DFT results

According to DFT-r2SCAN, HfNbB4 [P6/mmm] has a calculated bandgap of 0.00 eV.

According to DFT-PBE, B11 AgTi [P4/nmm, #129] has a volume of 17.5 Å3/atom. In the lab, AgTi (P4/mmm) shows a volume of 17.17 Å³/atom (diffraction).

At the r2SCAN+rVV10 level, La2BCN [I4mm] shows a calculated bandgap of 0.00 eV.

According to MACE-MPA-0 (machine-learned potential), NaAgO [R3m] has a lowest ω_opt(Γ) (< 0 if imaginary) of 36.45 cm⁻¹.

At the DFT-r2SCAN level, Sn3PtBa [Pm-3m, #221] shows a hyperbolic bandwidth of 0.00 eV, a plasma energy (minimum over polarisation directions) of 4.55 eV and a polarization-dependent reflectance difference (532 nm) of 0 points.

According to revTPSS, ScAlN2 [P3m1] has a harmonic average of the effective mass of holes over crystal directions of 2.695 mₑ.

According to DFT-PBEsol, antiperovskite Sr3NSb [Pm-3m] (+0.8% biaxial strain in the (111) plane) has a polycrystalline longitudinal elastic wave velocity v_l of 4.584 km s⁻¹, a transverse acoustic velocity v_T in polycrystalline form of 2.888 km s⁻¹ and a Debye temperature derived from elastic moduli of 314.2 K.

At the DFT-HSE06 level, Y4ScInN6 [P-6m2, #187] shows a calculated bandgap of 1.80 eV.